Simulation summary

TiMo3 (space group P4/mmm) by PBEsol -> lowest optical phonon at the zone centre (negative if imaginary) 152.9 cm⁻¹, mean linear thermal expansion coefficient at 300 K 5.816 10⁻⁶/K, mean Grüneisen parameter at 300 K 1.582, heat capacity at constant pressure at 300 K 94.40 J/(mol K), entropy at 298.15 K 110.72 J/(mol K)
BaAg2S2 (space group P-3m1) by PET-OMAD-S (machine-learned potential) -> lowest optical phonon at the zone centre (negative if imaginary) 54.27 cm⁻¹, mean linear thermal expansion coefficient at 300 K 22.34 10⁻⁶/K, thermal expansion coefficient across the c axis at 300 K 22.29 10⁻⁶/K, thermal expansion coefficient along the c axis at 300 K 22.43 10⁻⁶/K, mean Grüneisen parameter at 300 K 2.288, heat capacity at constant pressure at 300 K 125.20 J/(mol K)
tetragonal As4 Be1 Cd1 Sn2 (space group #82) by PBEsol -> lowest optical phonon at the zone centre (negative if imaginary) 57.00 cm⁻¹, mean linear thermal expansion coefficient at 300 K 5.142 10⁻⁶/K, mean Grüneisen parameter at 300 K 0.609, heat capacity at constant pressure at 300 K 183.76 J/(mol K), entropy at 298.15 K 277.92 J/(mol K)
orthorhombic C1 Si9 (space group #44) by r2SCAN -> lowest optical phonon at the zone centre (negative if imaginary) 129.3 cm⁻¹, mean linear thermal expansion coefficient at 300 K 2.796 10⁻⁶/K, mean Grüneisen parameter at 300 K 0.505, heat capacity at constant pressure at 300 K 190.3 J/(mol K), entropy at 298.15 K 174.1 J/(mol K)
Zn4SSe3 (space group P-4m2) by PBEsol -> lowest optical phonon at the zone centre (negative if imaginary) 53.69 cm⁻¹, mean linear thermal expansion coefficient at 300 K 7.091 10⁻⁶/K, mean Grüneisen parameter at 300 K 0.804, heat capacity at constant pressure at 300 K 188.08 J/(mol K), entropy at 298.15 K 275.92 J/(mol K)
C54 RuAl2 by PBEsol -> lowest optical phonon at the zone centre (negative if imaginary) 133.0 cm⁻¹, mean linear thermal expansion coefficient at 300 K 8.050 10⁻⁶/K, mean Grüneisen parameter at 300 K 1.670, heat capacity at constant pressure at 300 K 65.04 J/(mol K), entropy at 298.15 K 65.34 J/(mol K); vs observed: heat capacity = 62.01 J/(mol K) (orthorhombic TiSi2 type, ceramic, 300 K, laser flash)
tetragonal Ca1 N2 Si1 (space group #122) by r2SCAN -> lowest optical phonon at the zone centre (negative if imaginary) 156.9 cm⁻¹, mean linear thermal expansion coefficient at 300 K 7.288 10⁻⁶/K, mean Grüneisen parameter at 300 K 1.324, heat capacity at constant pressure at 300 K 66.64 J/(mol K), entropy at 298.15 K 60.36 J/(mol K)
tetragonal Al2 Ga1 In1 P4 (space group #115) by r2SCAN -> lowest optical phonon at the zone centre (negative if imaginary) 75.80 cm⁻¹, mean linear thermal expansion coefficient at 300 K 4.137 10⁻⁶/K, mean Grüneisen parameter at 300 K 0.642, heat capacity at constant pressure at 300 K 171.04 J/(mol K), entropy at 298.15 K 194.80 J/(mol K)
orthorhombic PbBr2, at 6 GPa by PBEsol -> lowest optical phonon at the zone centre (negative if imaginary) 33.06 cm⁻¹, mean linear thermal expansion coefficient at 300 K 14.56 10⁻⁶/K, mean Grüneisen parameter at 300 K 1.661, heat capacity at constant pressure at 300 K 74.82 J/(mol K), entropy at 298.15 K 139.95 J/(mol K); vs observed: PbBr2 (Pnma) at ambient pressure: heat capacity = 80.12 J/(mol K) (298 K), standard entropy = 161.5 J/(mol K) (298.15 K, evaluated compilation)
LaPd2Al3 (space group P6/mmm) by r2SCAN -> lowest optical phonon at the zone centre (negative if imaginary) 113.4 cm⁻¹, mean linear thermal expansion coefficient at 300 K 12.09 10⁻⁶/K, mean Grüneisen parameter at 300 K 1.942, heat capacity at constant pressure at 300 K 144.30 J/(mol K), entropy at 298.15 K 199.80 J/(mol K)
PtNiAl2 (space group Fm-3m) by PET-OMAD-S (machine-learned potential) -> lowest optical phonon at the zone centre (negative if imaginary) 120.5 cm⁻¹, mean linear thermal expansion coefficient at 300 K 13.05 10⁻⁶/K, mean Grüneisen parameter at 300 K 2.338, heat capacity at constant pressure at 300 K 93.60 J/(mol K), entropy at 298.15 K 126.32 J/(mol K)
Rh (space group R-3m) by r2SCAN -> lowest optical phonon at the zone centre (negative if imaginary) 117.5 cm⁻¹, mean linear thermal expansion coefficient at 300 K 8.337 10⁻⁶/K, thermal expansion coefficient across the c axis at 300 K 8.237 10⁻⁶/K, thermal expansion coefficient along the c axis at 300 K 8.538 10⁻⁶/K, mean Grüneisen parameter at 300 K 2.383, heat capacity at constant pressure at 300 K 25.03 J/(mol K); vs observed: Rh (Fm-3m): linear thermal expansion coefficient = 8 10⁻⁶/K (at STP), Grüneisen parameter = 2.26; Rh (fcc (A1), Fm-3m): linear thermal expansion coefficient = 8.5 10⁻⁶/K (273 to 373 K); Rh (fcc, Fm-3m): heat capacity = 24.9 J/(mol K) (293 K); Rh (phase not stated): linear thermal expansion coefficient = 8.5 10⁻⁶/K (313 K, semi-fused)
chalcopyrite BeSiAs2 by r2SCAN -> lowest optical phonon at the zone centre (negative if imaginary) 128.4 cm⁻¹, mean linear thermal expansion coefficient at 300 K 5.073 10⁻⁶/K, mean Grüneisen parameter at 300 K 0.719, heat capacity at constant pressure at 300 K 81.76 J/(mol K), entropy at 298.15 K 89.92 J/(mol K)
orthorhombic Ir2 Ru1 (space group #71) by PBEsol -> lowest optical phonon at the zone centre (negative if imaginary) 132.2 cm⁻¹, mean linear thermal expansion coefficient at 300 K 6.211 10⁻⁶/K, mean Grüneisen parameter at 300 K 2.420, heat capacity at constant pressure at 300 K 73.74 J/(mol K), entropy at 298.15 K 98.40 J/(mol K)
cubic Hf1 Zn3 (space group #221) by PET-OMAD-S (machine-learned potential) -> lowest optical phonon at the zone centre (negative if imaginary) 107.8 cm⁻¹, mean linear thermal expansion coefficient at 300 K 9.057 10⁻⁶/K, mean Grüneisen parameter at 300 K 0.811, heat capacity at constant pressure at 300 K 97.28 J/(mol K), entropy at 298.15 K 157.24 J/(mol K)
cotunnite-type SrH2 (space group Pnma) by PBEsol -> lowest optical phonon at the zone centre (negative if imaginary) 80.56 cm⁻¹, mean linear thermal expansion coefficient at 300 K 14.65 10⁻⁶/K, mean Grüneisen parameter at 300 K 1.098, heat capacity at constant pressure at 300 K 42.39 J/(mol K), entropy at 298.15 K 47.40 J/(mol K); vs observed: heat capacity = 9.61 cal/(mol K) (298.15 K), standard entropy = 11.9 cal/(mol K) (298.15 K)
tetragonal Al2 B1 Sb3 (space group #119) by PBEsol -> lowest optical phonon at the zone centre (negative if imaginary) 53.18 cm⁻¹, mean linear thermal expansion coefficient at 300 K 4.656 10⁻⁶/K, mean Grüneisen parameter at 300 K 0.622, heat capacity at constant pressure at 300 K 132.00 J/(mol K), entropy at 298.15 K 180.48 J/(mol K)
MoPt3 (space group P4/mmm) by PET-OMAD-S (machine-learned potential) -> lowest optical phonon at the zone centre (negative if imaginary) 79.17 cm⁻¹, mean linear thermal expansion coefficient at 300 K 9.869 10⁻⁶/K, mean Grüneisen parameter at 300 K 3.003, heat capacity at constant pressure at 300 K 98.52 J/(mol K), entropy at 298.15 K 149.92 J/(mol K)
monoclinic Mg1 O3 Ti1 (space group #12) by PBEsol -> lowest optical phonon at the zone centre (negative if imaginary) 109.4 cm⁻¹, mean electronic relative permittivity 3.960, mean linear thermal expansion coefficient at 300 K 6.747 10⁻⁶/K, mean Grüneisen parameter at 300 K 0.903, heat capacity at constant pressure at 300 K 92.55 J/(mol K), entropy at 298.15 K 85.15 J/(mol K); vs observed: Mg1 O3 Ti1 (R-3): linear thermal expansion coefficient = 9.2 10⁻⁶/K (313 to 673 K, commercial dielectric ceramic grade), heat capacity = 91.19 J/(mol K) (298 K); Mg1 O3 Ti1 (geikielite, rhombohedral, R-3): standard entropy = 17.82 cal/(mol K) (298 K)
tetragonal Be1 Cd3 Te4 (space group #121) by PET-OMAD-S (machine-learned potential) -> lowest optical phonon at the zone centre (negative if imaginary) 42.52 cm⁻¹, mean linear thermal expansion coefficient at 300 K 11.36 10⁻⁶/K, mean Grüneisen parameter at 300 K 1.164, heat capacity at constant pressure at 300 K 190.56 J/(mol K), entropy at 298.15 K 337.28 J/(mol K)
zircon-type BTaO4 by PBEsol -> lowest optical phonon at the zone centre (negative if imaginary) 152.7 cm⁻¹, mean linear thermal expansion coefficient at 300 K 2.846 10⁻⁶/K, thermal expansion coefficient across the c axis at 300 K 2.837 10⁻⁶/K, thermal expansion coefficient along the c axis at 300 K 2.865 10⁻⁶/K, mean Grüneisen parameter at 300 K 0.876, heat capacity at constant pressure at 300 K 90.18 J/(mol K)
tetragonal Be1 Ge1 Sb2 (space group #122) by r2SCAN -> lowest optical phonon at the zone centre (negative if imaginary) 72.95 cm⁻¹, mean linear thermal expansion coefficient at 300 K 6.136 10⁻⁶/K, mean Grüneisen parameter at 300 K 0.746, heat capacity at constant pressure at 300 K 88.44 J/(mol K), entropy at 298.15 K 125.36 J/(mol K)
cubic Ga1 Mo1 Ti2 (space group #225) by PBEsol -> lowest optical phonon at the zone centre (negative if imaginary) 161.4 cm⁻¹, mean linear thermal expansion coefficient at 300 K 7.915 10⁻⁶/K, mean Grüneisen parameter at 300 K 1.536, heat capacity at constant pressure at 300 K 94.72 J/(mol K), entropy at 298.15 K 116.16 J/(mol K)
tetragonal As2 In5 P2 Sb1 (space group #119) by PET-OMAD-S (machine-learned potential) -> lowest optical phonon at the zone centre (negative if imaginary) 36.56 cm⁻¹, mean linear thermal expansion coefficient at 300 K 2.757 10⁻⁶/K, mean Grüneisen parameter at 300 K 0.326, heat capacity at constant pressure at 300 K 234.8 J/(mol K), entropy at 298.15 K 385.2 J/(mol K)
rhombohedral C1 Mg1 N2 (space group #166) by PBEsol -> lowest optical phonon at the zone centre (negative if imaginary) 256.4 cm⁻¹, mean linear thermal expansion coefficient at 300 K 10.70 10⁻⁶/K, thermal expansion coefficient across the c axis at 300 K 14.60 10⁻⁶/K, thermal expansion coefficient along the c axis at 300 K 2.905 10⁻⁶/K, mean Grüneisen parameter at 300 K 1.214, heat capacity at constant pressure at 300 K 65.60 J/(mol K)
TaW (space group Cmmm) by PBEsol -> lowest optical phonon at the zone centre (negative if imaginary) 141.4 cm⁻¹, mean linear thermal expansion coefficient at 300 K 5.375 10⁻⁶/K, mean Grüneisen parameter at 300 K 1.735, heat capacity at constant pressure at 300 K 49.08 J/(mol K), entropy at 298.15 K 69.90 J/(mol K)
Al4PAs2Sb (space group P-4m2) by PET-OMAD-S (machine-learned potential) -> lowest optical phonon at the zone centre (negative if imaginary) 63.90 cm⁻¹, mean linear thermal expansion coefficient at 300 K 4.358 10⁻⁶/K, mean Grüneisen parameter at 300 K 0.552, heat capacity at constant pressure at 300 K 176.56 J/(mol K), entropy at 298.15 K 222.96 J/(mol K)
cubic Ag1 Au1 Mg1 Y1 (space group #216) by PBEsol -> lowest optical phonon at the zone centre (negative if imaginary) 66.87 cm⁻¹, mean linear thermal expansion coefficient at 300 K 15.55 10⁻⁶/K, mean Grüneisen parameter at 300 K 1.969, heat capacity at constant pressure at 300 K 100.72 J/(mol K), entropy at 298.15 K 175.60 J/(mol K)
cubic Pd1 Sc1 Sn1 (space group #216) by r2SCAN -> lowest optical phonon at the zone centre (negative if imaginary) 149.2 cm⁻¹, mean linear thermal expansion coefficient at 300 K 10.28 10⁻⁶/K, mean Grüneisen parameter at 300 K 1.694, heat capacity at constant pressure at 300 K 74.49 J/(mol K), entropy at 298.15 K 110.88 J/(mol K)
tetragonal Hf2 Mo1 Ru1 (space group #123) by PET-OMAD-S (machine-learned potential) -> lowest optical phonon at the zone centre (negative if imaginary) 98.50 cm⁻¹, mean linear thermal expansion coefficient at 300 K 7.981 10⁻⁶/K, thermal expansion coefficient across the c axis at 300 K 8.245 10⁻⁶/K, thermal expansion coefficient along the c axis at 300 K 7.454 10⁻⁶/K, mean Grüneisen parameter at 300 K 1.687, heat capacity at constant pressure at 300 K 97.40 J/(mol K)
tetragonal Al1 Ti3 (space group #139) by PBEsol -> lowest optical phonon at the zone centre (negative if imaginary) 189.6 cm⁻¹, mean linear thermal expansion coefficient at 300 K 8.411 10⁻⁶/K, mean Grüneisen parameter at 300 K 1.250, heat capacity at constant pressure at 300 K 94.44 J/(mol K), entropy at 298.15 K 107.20 J/(mol K); vs observed: Al1 Ti3 (D0_19, P63/mmc): linear thermal expansion coefficient = 12 10⁻⁶/K
cubic Ag3 Ge1 (space group #221) by r2SCAN -> lowest optical phonon at the zone centre (negative if imaginary) 80.63 cm⁻¹, mean linear thermal expansion coefficient at 300 K 23.92 10⁻⁶/K, mean Grüneisen parameter at 300 K 2.960, heat capacity at constant pressure at 300 K 105.00 J/(mol K), entropy at 298.15 K 186.36 J/(mol K)